r²SCAN predicts that Rb3Fe2GaO6 in P2221 has a largest local moment of 3.57 μB, a saturation magnetisation μ_0M_s of 0.00 T and an energy gain of the FM state over the most stable alternative spin configuration of -410 meV per magnetic atom.
r²SCAN predicts that Ni4PdPt in P4/mmm has a largest local moment of 0.92 μB, a saturation magnetisation μ_0M_s of 0.63 T, a magnitude of the spin polarisation of the Fermi-level density of states of 75 % and an energy gain of the FM state over the most stable alternative spin configuration of 10.3 meV per magnetic atom.
As measured, MnPtGa (P63/mmc) has a saturation moment per atom of 1.05 μB (Ni2In type, powder, magnetometry). r²SCAN predicts that Ni2In-type MnPtGa has a largest local moment of 4.03 μB, a saturation magnetisation μ_0M_s of 1.05 T and a magnitude of the spin polarisation of the Fermi-level density of states of 2 %.
r²SCAN predicts that Sc2Cr3N6 in P63/mcm has a largest local moment of 0.98 μB, a saturation magnetisation μ_0M_s of 0.00 T, a magnitude of the spin polarisation of the Fermi-level density of states of 98 % and an energy gain of the FM state over the most stable alternative spin configuration of -22 meV per magnetic atom.
r²SCAN gives NaLiCuOF2 in Amm2 (remark: the magnetic order is undecided) a largest local moment of 0.63 μB, a saturation magnetisation μ_0M_s of 0.01 T, a magnitude of the spin polarisation of the Fermi-level density of states of 1 % and an energy gain of the FM state over the most stable alternative spin configuration of -26 meV per magnetic atom.
r2SCAN+U gives CuRhO2 in Pmna a largest local moment of 0.61 μB, a saturation magnetisation μ_0M_s of 0.00 T, a magnitude of the spin polarisation of the Fermi-level density of states of 99 % and an energy gain of the FM state over the most stable alternative spin configuration of -4 meV per magnetic atom.
r²SCAN predicts that LuCoP in Pnma has a largest local moment of 1.09 μB, a saturation magnetisation μ_0M_s of 0.25 T, a magnitude of the spin polarisation of the Fermi-level density of states of 30 % and an energy gain of the FM state over the most stable alternative spin configuration of 29 meV per magnetic atom.
r²SCAN gives HfWO4 in I-4m2 a largest local moment of 0.82 μB, a saturation magnetisation μ_0M_s of 0.00 T, a magnitude of the spin polarisation of the Fermi-level density of states of 0.00 % and an energy gain of the FM state over the most stable alternative spin configuration of -17 meV per magnetic atom.
r2SCAN+U predicts that Sc3WO6 in Ia-3 has a largest local moment of 1.51 μB, a saturation magnetisation μ_0M_s of 0.00 T and an energy gain of the FM state over the most stable alternative spin configuration of -10 meV per magnetic atom.
r2SCAN+rVV10 predicts that Fe2NbIn in P3m1 (remark: the magnetic order is undecided) has a largest local moment of 2.90 μB, a saturation magnetisation μ_0M_s of 0.37 T, a magnitude of the spin polarisation of the Fermi-level density of states of 7 % and an energy gain of the FM state over the most stable alternative spin configuration of -8.5 meV per magnetic atom.
r²SCAN predicts that MgTi3O6 in R3 has a largest local moment of 0.50 μB, a saturation magnetisation μ_0M_s of 0.23 T, a magnitude of the spin polarisation of the Fermi-level density of states of 100 % and an energy gain of the FM state over the most stable alternative spin configuration of 16 meV per magnetic atom.
r²SCAN predicts that Ba3Ni2O6 in I4/mmm (remark: the magnetic order is undecided) has a largest local moment of 0.92 μB, a saturation magnetisation μ_0M_s of 0.00 T, a magnitude of the spin polarisation of the Fermi-level density of states of 0.00 % and an energy gain of the FM state over the most stable alternative spin configuration of -3 meV per magnetic atom.
r²SCAN predicts that ZrFeSi in Pnma has a largest local moment of 2.35 μB, a saturation magnetisation μ_0M_s of 0.51 T, a magnitude of the spin polarisation of the Fermi-level density of states of 44 % and an energy gain of the FM state over the most stable alternative spin configuration of 26 meV per magnetic atom.
r²SCAN predicts that Yb2Fe3O7 in P63/mmc has a largest local moment of 3.71 μB, a saturation magnetisation μ_0M_s of 0.00 T, a magnitude of the spin polarisation of the Fermi-level density of states of 0.00 % and an energy gain of the FM state over the most stable alternative spin configuration of -62 meV per magnetic atom.
r2SCAN+U predicts that V7(BO3)8 in P1 has a largest local moment of 1.58 μB, a saturation magnetisation μ_0M_s of 0.36 T and an energy gain of the FM state over the most stable alternative spin configuration of 2 meV per magnetic atom.
r²SCAN predicts that URhSi2 in Pnma has a largest local moment of 2.19 μB, a saturation magnetisation μ_0M_s of 0.00 T, a magnitude of the spin polarisation of the Fermi-level density of states of 0.00 % and an energy gain of the FM state over the most stable alternative spin configuration of -68 meV per magnetic atom.
r²SCAN predicts that FeNiAl2 in Fm-3m has a largest local moment of 1.50 μB, a saturation magnetisation μ_0M_s of 0.00 T, a magnitude of the spin polarisation of the Fermi-level density of states of 0.00 % and an energy gain of the FM state over the most stable alternative spin configuration of -107 meV per magnetic atom.
r²SCAN gives Co4MnSe8 in F-43m a largest local moment of 3.73 μB, a saturation magnetisation μ_0M_s of 0.14 T, a magnitude of the spin polarisation of the Fermi-level density of states of 100 % and an energy gain of the FM state over the most stable alternative spin configuration of 42 meV per magnetic atom.
r²SCAN gives Y3ZrO in Pm-3m a largest local moment of 1.22 μB, a saturation magnetisation μ_0M_s of 0.00 T, a magnitude of the spin polarisation of the Fermi-level density of states of 0.00 % and an energy gain of the FM state over the most stable alternative spin configuration of -121 meV per magnetic atom.
r²SCAN predicts that V3Cr3Ge2 in R3m has a largest local moment of 2.45 μB, a saturation magnetisation μ_0M_s of 0.73 T and a magnitude of the spin polarisation of the Fermi-level density of states of 48 %.
r2SCAN+U gives LiFeVO4 in Cmcm a largest local moment of 3.42 μB, a saturation magnetisation μ_0M_s of 0.00 T and an energy gain of the FM state over the most stable alternative spin configuration of -8 meV per magnetic atom.
r2SCAN+D4 gives Ni3CrMoO8(SO4) in P-1 a largest local moment of 1.66 μB, a saturation magnetisation μ_0M_s of 0.00 T and an energy gain of the FM state over the most stable alternative spin configuration of -13 meV per magnetic atom.
revTPSS predicts that FeCo6 in C2/m has a largest local moment of 2.69 μB, a saturation magnetisation μ_0M_s of 2.07 T, a magnitude of the spin polarisation of the Fermi-level density of states of 72 % and an energy gain of the FM state over the most stable alternative spin configuration of 129 meV per magnetic atom.
r2SCAN+rVV10 predicts that RaMnS2 in Cmcm has a largest local moment of 4.00 μB, a saturation magnetisation μ_0M_s of 0.00 T and an energy gain of the FM state over the most stable alternative spin configuration of -159 meV per magnetic atom.
r²SCAN gives Sr3MnGe4As2 in P-3m1 a largest local moment of 3.96 μB, a saturation magnetisation μ_0M_s of 0.00 T, a magnitude of the spin polarisation of the Fermi-level density of states of 0.00 % and an energy gain of the FM state over the most stable alternative spin configuration of -303 meV per magnetic atom.
HSE gives K2MnCl6 in Fm-3m a largest local moment of 3.13 μB, a saturation magnetisation μ_0M_s of 0.00 T and an energy gain of the FM state over the most stable alternative spin configuration of -3.1 meV per magnetic atom.
r²SCAN predicts that Ba(O2)2 in C2/c (remark: the magnetic order is undecided) has a largest local moment of 0.42 μB, a saturation magnetisation μ_0M_s of 0.32 T and an energy gain of the FM state over the most stable alternative spin configuration of 3 meV per magnetic atom.
r2SCAN+rVV10 predicts that CoTa2F12·2H2O in P-1 (remark: the magnetic order is undecided) has a largest local moment of 2.60 μB, a saturation magnetisation μ_0M_s of 0.15 T and an energy gain of the FM state over the most stable alternative spin configuration of 0.0 meV per magnetic atom.
r²SCAN gives YSc2O4 in Pm a largest local moment of 0.21 μB, a saturation magnetisation μ_0M_s of 0.02 T and a magnitude of the spin polarisation of the Fermi-level density of states of 13 %.
r²SCAN predicts that K4Ba4Ti3SnRu4O24 in P-43m has a largest local moment of 1.44 μB, a saturation magnetisation μ_0M_s of 0.00 T and an energy gain of the FM state over the most stable alternative spin configuration of -94 meV per magnetic atom.
r²SCAN gives Pd2C in Pmmn (remark: the magnetic order is undecided) a largest local moment of 0.29 μB, a saturation magnetisation μ_0M_s of 0.16 T, a magnitude of the spin polarisation of the Fermi-level density of states of 47 % and an energy gain of the FM state over the most stable alternative spin configuration of 0.0 meV per magnetic atom.
In the lab, CoO (NaCl type, Fm-3m) shows an ordered moment of 3.8 μB (for Co, extrapolated to 0 K). r²SCAN predicts that zinc-blende CoO in F-43m has a largest local moment of 2.29 μB, a saturation magnetisation μ_0M_s of 0.00 T and an energy gain of the FM state over the most stable alternative spin configuration of -139 meV per magnetic atom.